Simulation summary

Compound; Symmetry; Method; Average volume per atom [Å³ per atom]; measured
Mg6Ag2Ga; Immm; r2SCAN; 20.5; -
Ba2YAgO4; P4/mmm, tetragonal; SevenNet-0 (machine-learned potential); 21.0; -
CsAgAlF6; C2; LDA; 17.4; CsAgAlF6 (Pnma): volume 15.37 Å³/atom (diffraction)
YInGe2O7; C2, monoclinic; HSE06; 13.4; -